RhIn<sub>2</sub> (Fmmm, No. 69)
functional: PBEsol+DMFT
electronic heat capacity coefficient γ: 3.888 mJ/(mol K²)

Ba<sub>4</sub>Ni (Fdd2, No. 43)
functional: PBEsol+DMFT
electronic heat capacity coefficient γ: 9.160 mJ/(mol K²)

BaPbTiNbO<sub>6</sub> (I4/mmm, No. 139)
functional: PBEsol+DMFT
electronic heat capacity coefficient γ: 8.48 mJ/(mol K²)

La<sub>2</sub>Pd<sub>3</sub>CuGa<sub>4</sub> (P-4m2, No. 115), under uniaxial strain of -2.4% in the [100] direction
functional: PBEsol+DMFT
electronic heat capacity coefficient γ: 16.08 mJ/(mol K²)

Ti<sub>3</sub>Sn (Pm-3m, No. 221), biaxially strained by -1.2% in the (110) plane
functional: PBEsol+DMFT
electronic heat capacity coefficient γ: 18.392 mJ/(mol K²)

MoAu<sub>3</sub> (I4/mmm, No. 139)
functional: PBEsol+DMFT
electronic heat capacity coefficient γ: 20.652 mJ/(mol K²)

MoOBr2I2 (C2/m), +1.5% biaxial strain in the (001) plane
functional: PBEsol+DMFT
electronic heat capacity coefficient γ: 3.708 mJ/(mol K²)

Lu<sub>3</sub>Co<sub>2</sub>Zn (P4/mmm, No. 123)
functional: PBEsol+DMFT
electronic heat capacity coefficient γ: 15.012 mJ/(mol K²)

Mo<sub>2</sub>CrNbN<sub>4</sub> (P-3m1, No. 164)
functional: PBEsol+DMFT
electronic heat capacity coefficient γ: 18.144 mJ/(mol K²)

NbSe2 (P63mc)
functional: PBEsol+DMFT
electronic heat capacity coefficient γ: 5.097 mJ/(mol K²)
experiment: NbSe2 (P63/mmc): Sommerfeld coefficient 19.08 mJ/(mol K²) (from 0.6 to 10 K, by relaxation calorimetry, on a single crystal)

FeP (Cmcm, No. 63)
functional: PBEsol+DMFT
electronic heat capacity coefficient γ: 3.552 mJ/(mol K²)

CuAsTe (Pmn2<sub>1</sub>, No. 31)
functional: PBEsol+DMFT
electronic heat capacity coefficient γ: 2.670 mJ/(mol K²)

RhIn (P6<sub>3</sub>/mmc, No. 194)
functional: PBEsol+DMFT
electronic heat capacity coefficient γ: 2.218 mJ/(mol K²)

WTiS<sub>2</sub>Se<sub>2</sub> (P3m1, No. 156)
functional: PBEsol+DMFT
electronic heat capacity coefficient γ: 3.342 mJ/(mol K²)

CoNi, (001) film, about 8 Å thick ({10-11} on the underlying hexagonal axes)
functional: PBEsol+DMFT
electronic heat capacity coefficient γ: 61.24 mJ/(mol K²)

VSTe (I212121), on the lattice of SnSTe
functional: PBEsol+DMFT
electronic heat capacity coefficient γ: 56.49 mJ/(mol K²)

Ti<sub>3</sub>Cd<sub>2</sub> (R-3m, No. 166), keeping the Ti<sub>3</sub>Al<sub>2</sub> lattice
functional: PBEsol+DMFT
electronic heat capacity coefficient γ: 34.365 mJ/(mol K²)

VSn3Se8 (P-3m1)
functional: PBEsol+DMFT
electronic heat capacity coefficient γ: 54.00 mJ/(mol K²)

TiTaZnC(11-20) slab (R3m, No. 160), 4.6 Å slab
functional: PBEsol+DMFT
electronic heat capacity coefficient γ: 10.312 mJ/(mol K²)

Co<sub>5</sub>Ge<sub>3</sub> (Cmmm, No. 65)
functional: PBEsol+DMFT
electronic heat capacity coefficient γ: 27.040 mJ/(mol K²)

TaTi<sub>2</sub>N<sub>3</sub> (P6<sub>3</sub>mc, No. 186), keeping the TaW<sub>2</sub>N<sub>3</sub> lattice
functional: PBEsol+DMFT
electronic heat capacity coefficient γ: 26.070 mJ/(mol K²)

CoAg<sub>2</sub>Cu(11-20) slab (R3m, No. 160), 4.1 Å slab
functional: PBEsol+DMFT
electronic heat capacity coefficient γ: 33.976 mJ/(mol K²)

Zr<sub>2</sub>CoAu<sub>3</sub> (P4mm, No. 99)
functional: PBEsol+DMFT
electronic heat capacity coefficient γ: 23.364 mJ/(mol K²)

Co<sub>5</sub>Ir<sub>2</sub> (C2/m, No. 12)
functional: PBEsol+DMFT
electronic heat capacity coefficient γ: 46.872 mJ/(mol K²)

SrPdSb(11-20) slab (P-6m2, No. 187), 11.3 Å slab
functional: PBEsol+DMFT
electronic heat capacity coefficient γ: 4.593 mJ/(mol K²)

RuAl<sub>3</sub> (Pmmn, No. 59), keeping the AgAl<sub>3</sub> lattice
functional: PBEsol+DMFT
electronic heat capacity coefficient γ: 7.240 mJ/(mol K²)

Hf<sub>2</sub>TiSe<sub>3</sub>Te<sub>3</sub> (P3m1, No. 156), at 1 gigapascals
functional: PBEsol+DMFT
electronic heat capacity coefficient γ: 5.445 mJ/(mol K²)

Ti<sub>3</sub>VS<sub>3</sub>Se<sub>5</sub> (P3m1, No. 156), [1-100] axis strained by +3%, remaining dimensions unchanged
functional: PBEsol+DMFT
electronic heat capacity coefficient γ: 18.02 mJ/(mol K²)

TaNiCu(11-20) slab (P-6m2, No. 187), 4.1 Å slab
functional: PBEsol+DMFT
electronic heat capacity coefficient γ: 10.575 mJ/(mol K²)

VRuCoIn (P4mm, No. 99)
functional: PBEsol+DMFT
electronic heat capacity coefficient γ: 21.984 mJ/(mol K²)

ordered Fe<sub>2</sub>Ga<sub>2</sub>Si<sub>0.5</sub>Ge<sub>0.5</sub> (C2/m, No. 12)
functional: PBEsol+DMFT
remark: not the ground state; doubtful: the result may owe much to the strain of another method's geometry
electronic heat capacity coefficient γ: 28.545 mJ/(mol K²)

Ta<sub>3</sub>Ni (Pm-3n, No. 223), keeping the V<sub>3</sub>Ni lattice
functional: PBEsol+DMFT
electronic heat capacity coefficient γ: 8.372 mJ/(mol K²)